Computed values

formula & space group & system & functional & remark & result & expt. \\
\hline
ZnCaSi & P6$_3$/mmc & -1.5% biaxial strain in the (0001) plane & HSE06 & - & near-Fermi-level density of states (DOS, window half-width ≈ 0.2 eV) 0.130 states/eV per atom & - \\
InY$_2$ & P6$_3$/mmc & - & r²SCAN & - & volume 28.4 Å^3/atom & volume = 28.26 Å³/atom (diffraction) \\
Ba$_3$PN & Pmc2$_1$ & - & r²SCAN with spin–orbit coupling & - & r2SCAN band gap with spin-orbit coupling 1.10 eV & - \\
(110)-oriented Bi$_2$GaIn surface & C2/m & 12.8 Å film & GGA-PBEsol & doubtful & near-Fermi-level density of states (DOS, window half-width ≈ 0.2 eV) 0.410 states/eV per atom & - \\
Au$_{10}$Pd$_2$Sr & Fmmm & - & r²SCAN & - & principal EFG component V$_{zz}$ at the Sr site -1.79 ×10²¹ V/m²; EFG asymmetry parameter η at the Sr site 0.73; magnitude of C$_Q$(Sr) 13.2 MHz; Sr NQR frequency ν$_{NQR}$ (highest line) 2.10 MHz; principal EFG component V$_{zz}$ at the Pd site -5.55 ×10²¹ V/m²; EFG asymmetry parameter η at the Pd site 0.56 & - \\
Sr2P4O12·6H2O & P-1 & - & r²SCAN & - & shear modulus G 22.1 GPa; Young's modulus (Y) 56.6 GPa; Poisson coefficient 0.28; ρ 2.64 g/cm³; incompressibility K 41.5 GPa; universal anisotropy index A^U 0.50 & - \\
LaPd2Al2 & P4/nmm & - & r²SCAN & - & Fermi-level density of states 0.71 per eV per atom & - \\
non-crystalline Si$_{33.33}$O$_{66.67}$ (at.%) & - & N$_\text{i}$ defect, mean over sites, Fermi level at the valence band's top, against N2 molecules & HSE06 & this method failed its lab check; a learned potential made the glass; HSE06 spreads holes too much in silica & formation energy of the +1 charge state 1.91 eV; formation energy of the 0 charge state 4.13 eV; formation energy of the -1 charge state 8.92 eV; formation energy of the -2 charge state 14.87 eV & - \\
MgBa$_2$F$_6$ & I4/mmm & - & r²SCAN & - & Fröhlich α (electrons) 5.34; binding energy of the electron polaron 225 meV; e⁻ polaron eff. mass 3.3 m₀; mean polar LO phonon energy 39 meV & - \\
Au$_2$Ag$_5$Pd$_5$ & C2/m & - & r²SCAN & - & Pd 4d orbital occupancy per atom 9.5; Pd 4d-band center vs. E$_F$ (occupied states) -2.01 eV; Ag 4d orbital occupancy per atom 9.8; Ag 4d-band center vs. E$_F$ (occupied states) -4.35 eV; Au 5d orbital occupancy per atom 9.8; Au 5d-band center vs. E$_F$ (occupied states) -4.09 eV & - \\
HgGeSe & Pmn2$_1$ & conduction electrons & HSE06 with spin–orbit coupling & - & S (600 K, doping 1e+18 cm⁻³) -314 uV/K; S (600 K, doping 1e+19 cm⁻³) -298 uV/K; S (600 K, doping 1e+20 cm⁻³) -126 uV/K & - \\
PdNi$_2$Si & Cmcm & - & r²SCAN & - & magnitude of C$_Q$(Pd) 40.2 MHz; Pd NQR frequency ν$_{NQR}$ (highest line) 12.0 MHz; principal EFG component V$_{zz}$ at the Si site 1.20 ×10²¹ V/m²; EFG asymmetry parameter η at the Si site 0.07 & - \\
Al$_2$GaP$_2$As & I$\bar{4}$m2 & +4.5% uniaxial strain along [110], other dimensions held & PET-MAD-S 1.6 (machine-learned potential) & - & E$_{strained}$ − E$_{unstrained}$ 15.00 meV/atom; stress along the uniaxial loading direction (positive for tension) 4.968 GPa & - \\
SnCdCuO$_4$ & Imma & - & r²SCAN & - & splitting between the top valence band and the next same-spin band 0.00 eV & - \\
Ge7C & Pmm2 & +3% biaxial strain in the (010) plane & r²SCAN & - & volume 20.7 Å^3/atom & - \\
InPd$_6$V & P4/mmm & - & r²SCAN & - & elastic tensor component C$_{11}$ 221 GPa; elastic tensor component C$_{12}$ 151 GPa; elastic tensor component C$_{13}$ 146 GPa; elastic tensor component C$_{33}$ 212 GPa; elastic tensor component C$_{44}$ 86.2 GPa; elastic tensor component C$_{66}$ 95.2 GPa & - \\
C$_4$H$_8$CuF$_2$N$_2$O$_2$ & P2$_1$/c & - & r²SCAN+rVV10 & - & ratio of bulk modulus to shear modulus 1.73; longitudinal speed of sound 3.85 km/s; transverse acoustic velocity 2.20 km/s; v$_m$ 2.44 km/s; θ$_{Debye}$ 350 K; lower limit of lattice thermal conductivity 1.1 W/(m K) & - \\
Y$_4$TeSe$_3$ & I4/mmm & - & r²SCAN+rVV10 & - & net magnetization 0.00 μ_B/atom & - \\
AlCu$_4$Ti & Cmmm & - & r²SCAN & - & bulk modulus B$_0$ 155 GPa & - \\
Ga$_3$Rh$_2$Mg$_3$ & Cmcm & - & r²SCAN & - & interband imaginary permittivity ε″ at 3 eV 15; interband imaginary permittivity ε″ at 5 eV 6.5 & - \\
IrRe$_3$ & Pm$\bar{3}$m & +2% biaxial strain in the (001) plane, other dimensions held & SCAN & - & near-Fermi-level density of states (DOS, window half-width ≈ 0.2 eV) 0.697 states/eV per atom; avg. Fermi velocity v$_F$ 5.845 10⁵ m/s; E$_{strained}$ − E$_{unstrained}$ 30.83 meV/atom; mean biaxial stress (tension positive) 17.09 GPa & - \\
Y$_4$LaTe$_6$ & Cmcm & - & HSE06 & - & calculated band-gap energy (incl. SOC) 0.00 eV & - \\
Ag$_3$PdSc$_{10}$ & P6$_3$/mmc & - & r²SCAN & - & Sc 3d projected DOS at the Fermi level (states/eV per Sc atom) 0.48; Pd 4d projected DOS at the Fermi level (states/eV per Pd atom) 0.020; Ag 4d projected DOS at the Fermi level (states/eV per Ag atom) 0.021 & - \\
Rb2MnCl4 & I4/mmm & - & r²SCAN+U+rVV10 & - & bulk modulus B$_0$ 25 GPa & - \\
Ag$_5$Pt & P4/mmm & - & r²SCAN & - & shear modulus G 35.4 GPa; Young's modulus (Y) 96.8 GPa; Poisson coefficient 0.37; ρ 12.1 g/cm³; incompressibility K 122 GPa; universal anisotropy index A^U 1.2 & - \\
VZrHf$_2$N$_4$ & Pmmm & - & r²SCAN & - & net magnetization 0.27 μ_B/atom & - \\
AlNi$_2$Mg$_3$La$_2$ & Cm & - & r²SCAN & - & volume 21.4 Å^3/atom & - \\
V$_2$PaCsO$_8$ & P$\bar{3}$m1 & - & r²SCAN & - & valence-band separation E$_{v1}$ − E$_{v2}$ 0.00 eV & - \\
Sn$_3$BrF$_5$ & P2$_1$/c & - & r²SCAN & - & average Sn Bader charge 1.56 e; average Br Bader charge -0.71 e; average F Bader charge -0.80 e & - \\
Ti3Ni2Si3 & Cmcm & - & r²SCAN & - & bulk modulus B$_0$ 176 GPa & - \\
Li$_3$NaK$_2$Cs$_2$Te$_4$ & Fmm2 & - & r²SCAN & - & effective mass of electrons 0.28 m₀ & - \\
ZrTe$_5$ & Cmcm & - & r²SCAN with spin–orbit coupling & The undoped crystal's own electrons and holes change the coefficient by 10 μV/K or more up to 10¹⁹ per cm³ at 300 K, up to 10²⁰ at 600 K and up to 10²⁰ at 900 K, and the second set's often at heavier doping and lower temperature too. Those values, of which some even have their sign reversed, hang on the gap, and on giving electrons and holes the same relaxation time. r2SCAN usually makes a gap too narrow. HSE06 gives these bands a gap of 0.07 eV & undoped electrical conductivity over relaxation time along the a axis at 300 K 3.6 ×10¹⁸ per Ω m s; undoped electrical conductivity over relaxation time along the a axis at 900 K 34 ×10¹⁸ per Ω m s & - \\